First-principles data

crystal; symmetry; system; method; atomic volume [A^3/atom]; expt.
Ba3BiAs; R3c; -; DFT (r2SCAN); 47.7; -
BaUWO7; Cmcm; -; r²SCAN+rVV10; 13.8; -
Ac3Ir; C2/m; -; DFT (r2SCAN); 41.9; -
ZrGe; Fm-3m; -; r²SCAN+rVV10; 20.3; -
Ag5Au3S4; R-3m; -; DFT (r2SCAN); 20.4; -
CsAu3S2; P-3m1; -; PET-OMAD-S (machine-learned potential); 28.7; volume = 28.11 Å³/atom (diffraction)
ZrNbC; R3m; -; DFT-PBEsol; 15.2; -
RuTe2; Pa-3; -; MS2; 21.7; volume = 21.75 Å³/atom (diffraction)
Hf2TiNbN4; I-4m2; -; RPBE; 11.3; -
AgSn2SbTe4; Cmmm; -; r²SCAN+rVV10; 29.6; -
cubic Li3Sb; -; ε_biax = +0.8% in the (001) plane; PBEsol+D3(BJ); 16.2; unstrained Li3Sb (Fm-3m): volume = 17.75 Å³/atom (diffraction)
Li2CoOS; Pmc21; -; DFT (r2SCAN); 11.6; -
ZrNbN2; P-6m2; -; PET-OMat-S (machine-learned potential); 11.5; -
CsLiMgSn; Pmn21; -; DFT (r2SCAN); 35.5; -
AlBP2; R3m; -; DFT-PBEsol; 15.8; -
2H-Si; -; -; GFN1-xTB (tight binding); 22.0; Si (Fd-3m): volume = 20.02 Å³/atom (diffraction)